DFT results

compound	space group	system	functional	remark	result	expt.
Co2Cu3	R-3m, no. 166	-	EAM (force field)	-	elastic constant C44 45.93 GPa; Poisson's ratio (Hill average) 0.326; longitudinal speed of sound in a polycrystal 4.910 km/s; transverse speed of sound in a polycrystal 2.497 km/s; elastic Debye temperature 368.5 K	-
rubidium dichloroiodide	Pnma, no. 62	-	r²SCAN+rVV10	-	formation energy -1.3 eV per atom	formation enthalpy = -491.3 kJ/mol (powder, reaction calorimetry with aqueous silver nitrate)
calcium imide	P4/nmm, no. 129	-	DFT (PBE)	-	density 2.13 g/cm³; cohesive energy 3.81 eV/atom	-
Hf4Os3Ir2Sb4	P-43m, no. 215	-	DFT (PBE)	-	volume 20 Å³ per atom	-
KScV3O5	Pm, no. 6	-	r²SCAN+U	-	largest atomic moment 2.19 μB; magnetisation 0.00 T; lead of parallel spins over the best other order -228.5 meV per magnetic atom	-
ScHf2NbAu2	P4/mmm	-	DFT (r2SCAN)	-	density 12.58 g/cm³; cohesive energy 5.47 eV/atom; states at Fermi level 0.90 per eV per atom	-
CsMgP	P63/mmc	-	DFT (PBE)	-	formation energy -0.5 eV per atom	-
RbCrCl3	I4/mcm	-	r²SCAN+U	-	density 3.18 g/cm³; energy above competing phases 6 meV/atom	-
Mo2CGe	P63/mmc, no. 194	at the lattice parameters of Ti2CGe	DFT (PBEsol)	-	phonon-limited resistivity at 300 K 27 μΩ cm	-
BaSrTh2N4	P-6m2	-	r²SCAN+rVV10	without LO-TO splitting	highest zone-center phonon 506 cm⁻¹	-
ZrBeC	P-6m2, no. 187	-	DFT (r2SCAN)	-	density 5.97 g/cm³; energy above competing phases 39 meV/atom; cohesive energy 6.37 eV/atom; states at Fermi level 0.05 per eV per atom	-
LaCo2B2	I4/mmm, no. 139	[001] axis strained uniaxially by +2%	DFT (PBEsol)	-	resistivity times mean free path, ρλ (along c) 11.18 10⁻¹⁶ Ω m²; energy relative to the unstrained cell 2.529 meV/atom; uniaxial stress, positive in tension 3.149 GPa	-